Computed values

crystal & symmetry & case & theory & remark & result & measured \\
\hline
U$_{2}$CoS$_{5}$ & C2/c, no. 15 & +1.5% biaxial strain in the (001) plane & PET-OMat-S (machine-learned potential) & - & volume 19.0 Å³ per atom & - \\
Heusler MgNi$_{2}$In & Fm$\bar{3}$m, no. 225 & (110) facet, no spin & r2SCAN & - & work function 4.31 eV & - \\
Tl2GeSe3 & P-1 & (100) surface & r2SCAN+rVV10 & - & surface energy 0.21 J/m² & - \\
Sr$_{2}$Ga$_{2}$S$_{5}$ & Pbca, no. 61 & - & r2SCAN & - & electrons per atom (filled shells, Ga 4s) 1.0; band centre from the valence band top (filled shells, Ga 4s) -7.41 eV; electrons per atom (filled shells, Ga 4p) 1.7; electrons per atom (filled shells, S 3p) 5.0; band centre from the valence band top (filled shells, S 3p) -1.86 eV & - \\
Nb & - & +0.75% uniaxial strain along [001] & PBEsol & - & volume 17.5 Å³ per atom & unstrained Nb (Im-3m): volume 18.56 Å³/atom (diffraction) \\
δ′-SrSiO$_{3}$ & - & interstitial Zn atom & r2SCAN, against HSE06's band edges & - & defect's donor level, below the conduction-band bottom 2.44 eV; defect's acceptor level, above the valence-band top 5.71 eV; defect's deepest level, from the nearer band edge 2.44 eV & - \\
KScVCl$_{6}$ & P$\bar{3}$1c, no. 163 & - & r2SCAN+U+rVV10 shifted to the HSE06 gap & - & onset of direct absorption at 1 per μm 3.41 eV; theoretical onset above band gap 0.08 eV; onset of direct absorption at 10 per μm 3.48 eV; direct absorption at 589 nm 0.00 per μm; efficiency of an ideal solar cell 0.5 μm thick by direct absorption 1.0 % & - \\
α-quartz SiO$_{2}$ & - & C incorporated on the Si sublattice complexed with Mg incorporated on the Si sublattice & HSE06 & C_Si–Mg_Si(+2) can rearrange into a lower defect; the host may rearrange around C_Si–Mg_Si(+2); C_Si–Mg_Si can rearrange into a lower defect; shallow levels aren't counted & highest stable charge 2 e & - \\